Computed values

Within HSE06 hybrid DFT, K3PuSb2Se6 (C2/m) is found to have a calculated direct gap E_g^dir of 2.04 eV. Within HSE06 hybrid DFT, C₁₂H₂₄N₂O₂ (P2₁/c) is found to have a calculated direct gap E_g^dir of 6.38 eV and a calculated electronic band gap E_g with SOC included of 6.29 eV. LaBN₂ (R3̄c) was studied in HSE06 hybrid DFT, where its calculated direct gap E_g^dir equals 3.09 eV, its calculated electronic band gap E_g with SOC included equals 3.06 eV, its density ρ equals 5.71 g cm⁻³ and its formation energy with respect to competing phases equals 11 meV/atom. N₂H₁₀In₂B₂P₄O₁₈ (P1̄) was studied in HSE06 hybrid DFT, where its calculated direct gap E_g^dir equals 6.39 eV and its calculated electronic band gap E_g with SOC included equals 6.32 eV. RbCaP3O9 (P-6c2) was studied in HSE06 hybrid DFT, where its calculated direct gap E_g^dir equals 7.10 eV and its calculated electronic band gap E_g with SOC included equals 6.96 eV. C5H4CuN3O (Pnma) was studied in HSE06 hybrid DFT, where its calculated direct gap E_g^dir equals 2.19 eV and its calculated electronic band gap E_g with SOC included equals 2.12 eV. TiP₂S₈ (P4̄n2) was studied in r2SCAN+rVV10, where its calculated direct gap E_g^dir equals 1.16 eV. TcTl₂ClF₅ (I4mm) was studied in r2SCAN meta-GGA, where its calculated direct gap E_g^dir equals 2.63 eV and its calculated electronic band gap E_g with SOC included equals 2.49 eV. Within HSE06 hybrid DFT, RuCrAcO₆ (C2) is found to have a calculated direct gap E_g^dir of 2.31 eV. Within r2SCAN+U, Ba2CaWO6 (I4/m) is found to have a calculated direct gap E_g^dir of 3.46 eV. When it is measured, the optical gap is 3.6 eV (at room temperature, from the onset of optical absorption). NpAm2N4 (Pbam) was studied in HSE06 hybrid DFT, where its calculated direct gap E_g^dir equals 2.08 eV. WIn₂O₆ (Pnnm) was studied in HSE06 hybrid DFT, where its calculated direct gap E_g^dir equals 3.90 eV, its calculated electronic band gap E_g with SOC included equals 3.88 eV and its calculated smallest direct gap including spin–orbit coupling (SOC) equals 3.88 eV.